Calculated properties

Li₂Cr₂Si₂O₁₁ (R3) by r2SCAN -> density 2.39 g/cm³, energy above competing phases 20 meV/atom, cohesive energy 5.31 eV/atom
K₂WTcO₆ (P6̄m2) by r2SCAN -> volume 13.6 Å³ per atom
zinc-blende CdS (F-43m), -1.2% biaxial strain in the (001) plane by PBEsol on HSE06 bands with spin–orbit coupling -> electron mobility at 300 K (mean over directions) 385.4 cm²/(V s), electron mobility at 300 K (in the strained plane, on average) 384.6 cm²/(V s), electron mobility at 300 K (normal to the strained plane) 387.1 cm²/(V s), hole mobility at 300 K (mean over directions) 35.31 cm²/(V s), hole mobility at 300 K (in the strained plane, on average) 36.31 cm²/(V s), hole mobility at 300 K (normal to the strained plane) 33.30 cm²/(V s) [experimental value: unstrained CdS (hexagonal, P63mc): hole mobility 50 cm²/(V s) (300 K, highest reported); unstrained CdS (sphalerite, F-43m): electron mobility 20 cm²/(V s)]
α-sodium aluminate by PBE (remark: without LO-TO splitting) -> highest zone-center phonon frequency 651 cm⁻¹
Be₂Ti₅O₁₂ (P2/m) by r²SCAN+U -> net magnetic moment 0.00 μB per atom
LiAlSe2 (Pna21) by r2SCAN -> density 3.42 g/cm³, energy above competing phases -101 meV/atom, cohesive energy 3.82 eV/atom
cubic boron antimonide by PBEsol on HSE06 bands with spin–orbit coupling -> electron mobility at 300 K (mean over directions) 377.3 cm²/(V s), hole mobility at 300 K (mean over directions) 1858 cm²/(V s)
rock-salt lead telluride, biaxially strained by +1% in the (001) plane by PBE -> computed smallest direct gap 0.832 eV [experimental value: unstrained PbTe (rocksalt, Fm-3m): smallest direct gap 0.32 eV (300 K)]
PbMnF6 (R-3) by r²SCAN+U -> density 5.08 g/cm³, energy above competing phases 154 meV/atom
NiAs-type cobalt arsenide by LDA -> volume 13.0 Å³ per atom [experimental value: CoAs (Cmcm): volume 13.43 Å³/atom (diffraction)]
Co3NiSi8 (Cmmm), at 8 GPa by PW91 -> density of states within about 0.4 eV of the Fermi level 0.264 states/eV per atom
wurtzite ZnS (P63mc) by rev-vdW-DF2 -> hole mass (harmonic mean over directions) 0.431 m_e [experimental value: hole mass 1.4 m_e (along c, top)]
TiNbB₄ (P6/mmm) by r2SCAN -> volume 8.9 Å³ per atom
LiNi₂Si (Fm3̄m) by PBEsol -> elastic constant C44 125.4 GPa, Poisson's ratio (Hill average) 0.315, longitudinal speed of sound in a polycrystal 6.474 km/s, transverse speed of sound in a polycrystal 3.367 km/s, elastic Debye temperature 515.7 K
BaFe₂OSe₂ (Pmmn) by r²SCAN linear response, Monte Carlo -> Néel temperature by linear response 300 K
Be (beryllium) (P6₃/mmc) by PBE -> density of states within about 0.2 eV of the Fermi level 0.067 states/eV per atom